Formula; Symmetry; Case; expt.; Method; Remark; Result
Al₂Er₃NiSi₃; Amm2; -; -; r²SCAN; -; cell volume per atom 17.9 Å³/atom
half-Heusler CoSnV; -; -; -; GGA-PBEsol; doubtful; "⟨ε∞⟩ 31.25; average lattice thermal conductivity at 300 K 17.02 W/m-K; mean phonon thermal conductivity κph at 300 K, excluding phonon-isotope scattering 17.61 W/m-K; polarization-averaged long-wavelength refractive index 5.590"
MoO3; P21/c; -; MoO3 (Pnma): optical gap 3.05 eV (approximate); HSE; -; calculated band gap 3.12 eV
RbAlS2; C2/c; -; -; HSE; -; "calculated direct gap Eg^dir 4.32 eV; ρ 2.50 g/cc"
InNaO₂; R3̄m; +1% axial strain in the [0001] direction; -; GGA-PBEsol; -; "lowest Γ-point phonon frequency excluding acoustic modes (imaginary reported as negative) 141.6 cm-1; average lattice thermal conductivity at 300 K 9.739 W/m-K; lattice thermal conductivity perpendicular to the c axis at 300 K 12.48 W/m-K; mean phonon thermal conductivity κph at 300 K, excluding phonon-isotope scattering 9.749 W/m-K"
AcBiI; Cmcm; wavelength: 633, thickness: 10; -; r²SCAN, from the optical spectrum; -; Drude plasma energy ħω_p 3.15 eV
O3-CoNaO₂; -; (0001) biaxial strain, ε = +1%; -; r²SCAN; -; calculated smallest valence-to-conduction band gap at the same k-point 1.787 eV
PuNi3-type GdFe3; R-3m; -; formation enthalpy -37.2 kJ/mol (298 K, solution calorimetry in molten Al); r²SCAN; -; formation energy -0.01 eV atom⁻¹
GeSSeSn; R3m; -; -; rSCAN; -; lowest Γ-point phonon frequency excluding acoustic modes (imaginary reported as negative) 58.14 cm-1
LaO₃Sc; P6̄m2; -; -; PET-OMAD-S (machine-learned potential); -; "lowest Γ-point phonon frequency excluding acoustic modes (imaginary reported as negative) 127.9 cm-1; average lattice thermal conductivity at 300 K 10.72 W/m-K; lattice thermal conductivity perpendicular to the c axis at 300 K 7.882 W/m-K; lattice thermal conductivity κL along c at 300 K 16.39 W/m-K; mean phonon thermal conductivity κph at 300 K, excluding phonon-isotope scattering 10.72 W/m-K"
rock salt OZn; -; P = 3 GPa; OZn (wurtzite, P63mc) at ambient pressure: hole mass 0.59 m_e (single value); LDA; -; harmonic average of the effective mass of holes over crystal directions 0.730 m_e
F₄HgIn; P1̄; -; -; r²SCAN; -; cell volume per atom 17.8 Å³/atom
O₆SnTi₂; C2/c; -; -; r²SCAN; -; cell volume per atom 11.1 Å³/atom
F₆FeLi₂Na; R3; -; -; r²SCAN+U, at 0 K, by one route; -; spontaneous polarization Ps 33.1 μC/cm2
AuF₄K; I4/mcm; -; -; r²SCAN; -; formation energy -1.97 eV atom⁻¹
GeSi₃; P3m1; (0001) biaxial strain, ε = -0.8%; -; GFN1-xTB (tight binding); doubtful; electron band mass 0.30 m_e